Simulation summary

According to HSE06 with spin–orbit coupling, hole-type charge carriers in ordered In2.5Ga0.5F4 [I-4, no. 82] has a highest power factor over relaxation time (300 K) of 16 ×10¹⁰ W/(m K² s), a highest power factor over relaxation time (600 K) of 18 ×10¹⁰ W/(m K² s) and a highest power factor over relaxation time (900 K) of 18 ×10¹⁰ W/(m K² s).
At the HSE06 level, Fe2NaK3O8 [P-3m1, no. 164] shows a sizes of the largest moments within atomic spheres (Fe) of 1.44 μB.
According to r2SCAN+rVV10, C8H8ClNO2 [P21, no. 4] has an electron mass (along a) of 2.2 m_e and an electron mass (along b) of 11 m_e.
According to r²SCAN, PuInOS2 [P4/nmm, no. 129] has a calculated band gap of 0.00 eV.
According to r2SCAN shifted to the HSE06 gap, SrPH [P21/m, no. 11] has a refractive index at 589 nm (at 39° from a) of 2.58, a refractive index at 589 nm (along b) of 2.73 and a refractive index at 589 nm (at 32° from c) of 2.75.
According to r²SCAN, Cl on the Te site in AlZnCu2Te4 [I-42m, no. 121] (1 out of 16) has a lattice constant a of 5.961 Å, a lattice constant c of 12.29 Å, a mean distance from the doped site to its 4 nearest neighbours of 2.936 Å and a change in volume per atom of 0.830 %.
According to r2SCAN+rVV10 with HSE06 band edges, monoclinic Y2SiO5(10-1) contacted by hcp Lu(10-11) (remark: this method failed a lab check: a barrier's change between two metals on one substrate) has an electron barrier of 1.44 eV and a hole barrier of 5.12 eV.
According to strained cells' levels (r2SCAN, without spin-orbit coupling), MgRb2SiTe4 [I-42m, no. 121] has a holes' deformation potential of 1.0 eV.
According to r²SCAN, a (010)-oriented surface of lanthanum pentaphosphide [P21/m, no. 11] (outermost layer P, subsurface half a plane of P, half a plane of P, P and La2P2) has a surface energy of 0.75 J/m2.
According to HSE06, tetragonal gadolinium molybdate has a calculated band gap of 5.09 eV.
According to r²SCAN, ZrAu6Al [C2/m] has a permittivity at 633 nm (ε1) of -6.7 and a permittivity at 633 nm (ε2) of 23.
According to r²SCAN, Pt3Li2Sb2 [R3m, no. 160] has a formation energy of -0.60 eV/atom.
At the HSE06 level, a (001)-oriented surface of Sn3GaSc2 [I41/amd, no. 141] (film thickness 7.5 Å) shows a work function of 4.31 eV.
At the r²SCAN level, MgGa2Se2S2 [C2] shows a shear modulus of 23 GPa and a Young's modulus of 57 GPa.
According to PET-MAD-S 1.6+D3(BJ) (machine-learned potential), an ultrathin sheet of 12H-cadmium diiodide [P-3m1, no. 164] (2L) has a cleavage energy of 0.23 J/m2.
At the HSE06 level, hole-type charge carriers in Bi2DyO4Cl [P4/mmm, no. 123] shows a Seebeck coefficient at 900 K (doping 1e+18 per cm³) of 733 μV/K, a Seebeck coefficient at 900 K (doping 1e+19 per cm³) of 535 μV/K, a Seebeck coefficient at 900 K (doping 1e+20 per cm³) of 339 μV/K and a Seebeck coefficient at 900 K (doping 1e+21 per cm³) of 164 μV/K.
According to r²SCAN, ordered W0.2Mo0.8 [C2/m, no. 12] has a mean Bader basin volume (W) of 16.8 Å³ and a mean Bader basin volume (Mo) of 15.4 Å³.
According to r²SCAN, HfSi2O6 [C2/c, no. 15] has an elongation of the equilibrium shape of 1.23, a flatness of the equilibrium shape of 1.02, a share of the equilibrium shape on its main form of face of 44 %, a mean surface energy of the equilibrium shape of 1.056 J/m², a formation energy of a 5 nm particle of -3.141 eV per atom and a sphericity of the equilibrium shape of 0.86.
According to HSE06, lithium metaphosphate [P21/c, no. 14] has a calculated band gap of 7.64 eV.
According to r²SCAN, Ni5Pt7 [C2/m] has a volume of 13.6 Å³/atom.
According to HSE06 with spin–orbit coupling, hole-type charge carriers in W2NaK3O8 [C2/c, no. 15] (remark: The holes are so heavy that they may hop rather than move in bands, which the calculation assumes) has a highest power factor over relaxation time (300 K) of 11 ×10¹⁰ W/(m K² s), a highest power factor over relaxation time (600 K) of 11 ×10¹⁰ W/(m K² s) and a highest power factor over relaxation time (900 K) of 10 ×10¹⁰ W/(m K² s).
Experimentally, CuGaTe2 (I-42d) has a bulk modulus of 44 GPa (chalcopyrite). According to vdW-DF2, chalcopyrite copper gallium ditelluride has a bulk modulus of 36 GPa.
According to r²SCAN, Nb5Ge3B [P63/mcm, no. 193] has a net magnetic moment of 0.00 μB/atom.
At the HSE06 with spin–orbit coupling level, electron transport in Mo2CaSrO8 [I-4m2, no. 119] shows a Seebeck coefficient at 600 K (doping 1e+18 per cm³) of -607 μV/K, a Seebeck coefficient at 600 K (doping 1e+19 per cm³) of -409 μV/K, a Seebeck coefficient at 600 K (doping 1e+20 per cm³) of -218 μV/K and a Seebeck coefficient at 600 K (doping 1e+21 per cm³) of -71 μV/K.
At the r2SCAN+rVV10 level, the (001) surface of InAl2BiSb2 [Imm2] (remark: may be polar) shows a surface energy of 0.80 J/m2.
In experiments on PdLa2O4 (I4/mmm), the volume is 14.82 Å³/atom (diffraction). According to PET-OMat-S (machine-learned potential), T′-PdLa2O4 [I4/mmm, no. 139] has a volume of 15.1 Å³/atom.
At the r²SCAN level, TaPtLaO6 [P312, no. 149] shows a bulk modulus of 151 GPa.
According to r2SCAN+U, Ce2HCl3 [C2/m] has a hole mass (along b) of 1.6 m_e and a hole mass (along a) of 18 m_e.
According to r²SCAN, ZnTi4Hf [P4/mmm, no. 123] has a states at Fermi level with spin-orbit coupling of 1.19 per eV per atom and a cohesive energy with spin-orbit coupling of 4.38 eV/atom.
According to r2SCAN+rVV10 with HSE06 band edges, orthorhombic FeP2(010) contacted by monoclinic TaSb2(20-1) (remark: this method failed a lab check: a barrier's change between two metals on one substrate) has an electron barrier of 0.31 eV and a hole barrier of 1.31 eV.
According to LDA, GaCu2Mg [P4/mmm, no. 123] has a lowest optical phonon at the zone centre (negative if imaginary) of 74.22 cm⁻¹.
At the r²SCAN level, ZrScMn2S6 [R3, no. 146] shows a formation energy of -1.47 eV/atom.